Computed values

Mg₃CrHf₂N₆ [C2/m] | r2SCAN + SOC | orbital moments (spins along b, Cr): -0.025 μB
cubic NaWO₃ | r²SCAN | nearest neighbours (W–O): 1.94 Å | nearest neighbours (Na–O): 2.74 Å
RbNpF₅ [C2/c] | r2SCAN+U | nearest neighbours (Np–F): 2.11 Å | nearest neighbours (Rb–F): 2.75 Å
Zn₅SeS₄ [I4̄m2], holes | r2SCAN + SOC | Seebeck coefficient at 600 K (doping 1e+18 per cm³): 651 μV/K | Seebeck coefficient at 600 K (doping 1e+19 per cm³): 454 μV/K | Seebeck coefficient at 600 K (doping 1e+20 per cm³): 267 μV/K | Seebeck coefficient at 600 K (doping 1e+21 per cm³): 116 μV/K
ZrS₃(001) covered by SrAg₅(112̄1) | r2SCAN+rVV10 with HSE06 band edges (remark: this method failed a lab check: a barrier's change between two metals on one substrate) | electron barrier: 0.32 eV | hole barrier: 1.65 eV
a-TiO₂-TeO₂ (molar ratio 13:87) | r2SCAN+rVV10 (remark: a learned potential made the glass; this method failed its lab check; its conductivities tend to be low) | Allen-Feldman thermal conductivity at 300 K: 0.568 W/(m K) | thermal diffusivity at 300 K: 0.268 mm²/s
V₃Mn₂ReCo₃Pt₃ [P1̄], (100) biaxial strain, ε = -1.5% | GGA-PBEsol (remark: doubtful) | net magnetic moment: 0.26 μB per atom
YMg₂Cr₃S₈ [R3̄m] | r²SCAN | energy above hull: 53 meV/atom | cohesive energy: 4.41 eV/atom | density: 3.23 g/cm³
Rb3Fe2S4 [Pnma] | r2SCAN+rVV10 | rms displacement at 298 K (S, a): 0.125 Å | rms displacement at 298 K (S, b): 0.120 Å | rms displacement at 298 K (S, c): 0.126 Å
Mn₂Fe₅Pd [P4mm] | r²SCAN | density of states within about 0.2 eV of the Fermi level: 0.691 states/eV per atom | spin polarisation near the Fermi level: -51.57 % | largest spin moment on one atom: 3.561 μB
Ba₅Zr₂N₆ [C2/c] | r2SCAN shifted to the HSE06 gap | refractive index at long wavelengths: 2.36 | electronic permittivity: 5.58 | refractive index at 589 nm: 2.55 | birefringence at long wavelengths: 0.060 | birefringence at 589 nm: 0.094 | onset of direct absorption at 1 per μm: 2.62 eV
ZnMoN₂ [P6₃mc], point defect Bᵢ | r²SCAN | binding energy of one added B atom: -3.23 eV | volume that one added B atom takes up: 6.2 Å³ | change of the cell's net moment with one B atom added: 0.00 μB
KTlAg₂Br₆ [R3] | r2SCAN + SOC | valence spin splitting: 31 meV | conduction spin splitting: 0.00 meV | conduction spin splitting coefficient α: 0.08 eV Å
LiPtF5 [C2/c] | r²SCAN | theoretical least direct gap with spin-orbit coupling: 1.11 eV
K2Ca2IBr5 [Amm2] | PET-OMat-S+D3(BJ) (machine-learned potential) | volume: 32.9 Å³ per atom
CaLaSi₂ [Pmc2₁] | r²SCAN | log moment slope with log volume: 0.28 | hydrostatic bulk modulus: 64.6 GPa
Al₂SeS₂ [I4₁md] | r²SCAN | lattice thermal conductivity in its best direction at 300 K by the Boltzmann equation in r2SCAN: 5.52 W/(m K)
Cs₂AlF₅ [P4/mmm] | HSE | volume: 21.3 Å³ per atom [measured: Cs2AlF5 (Pmn21): volume = 19.29 Å³/atom (295 K, diffraction)]
NdPt₃B [P4mm] | r2SCAN + SOC (remark: The undoped crystal's own electrons and holes change the coefficient by 10 μV/K or more up to 10²¹ per cm³ at 300 K, up to 10²¹ at 600 K and up to 10²¹ at 900 K, and the second set's often at heavier doping and lower temperature too. Those values, of which some even have their sign reversed, hang on the overlap, and on giving electrons and holes the same relaxation time. r2SCAN can close a real gap. In the DFT code and without spin-orbit coupling, HSE06 gives these bands no gap) | undoped conductivity over relaxation time (300 K): 290 ×10¹⁸ per Ω m s | undoped conductivity over relaxation time (600 K): 290 ×10¹⁸ per Ω m s | undoped conductivity over relaxation time (900 K): 290 ×10¹⁸ per Ω m s
bixbyite Y₂O₃, point defect Si_Y, Wyckoff position 24d at (0.28, 0, 0.25) | r2SCAN with HSE06 band edges | unpaired electrons (charge +1): 0.00 | unpaired electrons (charge 0): 1
wurtzite-derived Mg₂SbN₃ [Cmc2₁], point defect Sbᵢ, atomic chemical potentials pinned by the products of host decomposition | r2SCAN with HSE06 band edges (remark: further charges may be stable) | formation energy with Fermi level at valence band top (charge +1): 4.75 eV
ZrTiMn₄ [F4̄3m], double counting: fixed, bands: pbesol, kelvin: 600 | PBEsol+DMFT at 600 K with a fixed double counting | magnetic ions' share of the states at the poorer edge of the gap by DMFT, taken as 0 if there is no gap or a wide band sets it: 0.00 %
La₂ZnCoO₆ [R3̄] | r2SCAN+U | shear modulus: 59.9 GPa | Young's modulus: 161 GPa | Poisson ratio: 0.34 | density: 7.13 g/cm³ | hydrostatic bulk modulus: 172 GPa | universal anisotropy index: 0.53
CaY2AgAu2Al3 [Amm2] | r²SCAN | absorption of a small sphere in water (400 to 700 nm): 19 μm²/μm³ | absorption of a small sphere in water (700 to 1350 nm): 5.5 μm²/μm³
orthorhombic CsH₂AsO₄ | r2SCAN+rVV10 | shear modulus: 9 GPa | Young's modulus: 25 GPa
Hf₃IrZn₂ [P3̄m1] | r²SCAN | interband ε2 (3 eV): 12 | interband ε2 (5 eV): 12
Li2PO2N [Cmc21] | HSE | electronic permittivity: 2.81 | refractive index: 1.68 | birefringence: 0.115 | reflectance below the gap: 0.064 | electronic polarisability: 5.12 Å³ per formula unit
SiP2O7 [P63/m], self-trapped hole | r²SCAN | trapping energy: 0.84 eV | level above valence band: 2.49 eV | distortion energy: 1.65 eV | hopping barrier: 0.13 eV
ScSe on c-BN(001) | r²SCAN | interface energy: 2.71 J/m²
zinc-blende GaAs [F-43m], Ba on Ga's site, in the growth that favours it most | r2SCAN with HSE06 band edges | formation energy with Fermi level in mid gap: 3.52 eV
RbNaTaCl₆ [P3̄1c] | r2SCAN+rVV10 | nearest neighbours (Ta–Cl): 2.42 Å | nearest neighbours (Na–Cl): 2.76 Å | nearest neighbours (Rb–Cl): 3.23 Å
Mn8Co [I4/mmm] | PBEsol+DMFT (remark: not the ground state) | largest lasting moment of a d shell in the paramagnet: 0.644 μB | largest instantaneous moment of a d shell: 2.124 μB | mass enhancement of the quasiparticles: 1.773